* CsDyS2 (P63/mmc): MS-B86bl volume 30.1 Å³/atom
* titanium carbide (P6_3/mmc, no. 194): GFN1-xTB (tight binding) volume 10.4 Å³/atom; vs measured: TiC (Fm-3m): volume = 10.13 Å³/atom (diffraction)
* hafnium platinum copper silicide (HfPtCuSi2) (I-4m2, no. 119): r2SCAN+rVV10 volume 14.8 Å³/atom
* KNaCaMg5Si8O22F2 (C2, no. 5): r2SCAN volume 11.4 Å³/atom
* Ag2InBSe4 (I-4, no. 82): AM05 volume 23.0 Å³/atom
* sodium magnesium vanadium oxide (NaMg4V3O12) (I-42d, no. 122): r2SCAN volume 11.3 Å³/atom; vs measured: volume = 11.45 Å³/atom (diffraction)
* scandium nickel zinc nitride (Sc24NiZn12N12) (Amm2, no. 38), no spin: r2SCAN volume 14.9 Å³/atom
* yttrium germanide (Y2Ge) (Cmcm, no. 63): r2SCAN volume 26.6 Å³/atom
* cupric oxide (Pbam, no. 55): r2SCAN+U volume 10.5 Å³/atom; vs measured: CuO (C2/c): volume = 10.11 Å³/atom (diffraction)
* magnesium titanium telluride (MgTiTe2) (P6_3/mmc, no. 194): optB88-vdW volume 24.6 Å³/atom
* calcium palladium boride (CaPd4B) (Pnma, no. 62): r2SCAN volume 16.1 Å³/atom
* NbCu2 (P6/mmm): r2SCAN volume 13.5 Å³/atom
* molybdenum tin carbide (Mo2Sn2C) (P6_3/mmc, no. 194): r2SCAN volume 17.1 Å³/atom
* TlBiO3 (R3c): r2SCANh volume 15.5 Å³/atom
* B19 TiPt (Pmma), +4.5% uniaxial strain along [010]: PBEsol volume 15.4 Å³/atom; vs measured: unstrained TiPt (Pm-3m): volume = 16.26 Å³/atom (diffraction)
* lanthanum titanium aluminum oxide (LaTiAl2O6) (P4/mmm, no. 123): SevenNet-0 (machine-learned potential) volume 10.2 Å³/atom
* TaOI2Br (C2/m, no. 12): r2SCAN+rVV10 volume 29.2 Å³/atom
* francium iron fluoride (Fr2FeF6) (I4/mmm, no. 139): r2SCAN+U volume 21.4 Å³/atom
* cadmium telluride: PBE volume 36.2 Å³/atom; vs measured: volume = 34.01 Å³/atom (diffraction)
* Nb3C2S (P6_3/mmc, no. 194): r2SCAN volume 12.7 Å³/atom
* beryllium oxide (P4_2/mnm, no. 136), +1.5% biaxial strain in the (110) plane: r2SCAN volume 7.3 Å³/atom; vs measured: unstrained BeO (P42/mnm): volume = 6.97 Å³/atom (diffraction)
* ordered In0.25Al0.75Sb (P3m1, no. 156): r2SCAN volume 30.8 Å³/atom
* Ca-Zn-In compound CaZn3In (I4mm, no. 107): r2SCAN volume 20.6 Å³/atom
* potassium yttrium scandium selenide (K4Y3ScSe8) (R-3m, no. 166): r2SCAN+rVV10 volume 27.9 Å³/atom
* TlYV2O8 (I-4m2): r2SCAN volume 13.2 Å³/atom
* Y2SbTe (C2/m, no. 12): HISS volume 29.4 Å³/atom
* Sc-Au-Co compound ScAuCo4 (F-43m, no. 216): HSE06 volume 14.2 Å³/atom
* manganese diphosphide (P6/mmm, no. 191): PBEsol (remark: not the ground state) volume 12.8 Å³/atom
* ordered Hf0.75Zr0.25S2 (R-3m, no. 166): PET-OMat-S+D3(BJ) (machine-learned potential) volume 22.1 Å³/atom
* hafnium tungsten nitride (HfW2N3) (P2_1/m, no. 11): mBEEF volume 10.4 Å³/atom
* SmYS2Br2 (Pmm2): r2SCAN+rVV10 volume 29.8 Å³/atom
* tin lead silicide (Sn2PbSi) (I-42d, no. 122), -1% uniaxial strain along [110]: r2SCAN volume 32.1 Å³/atom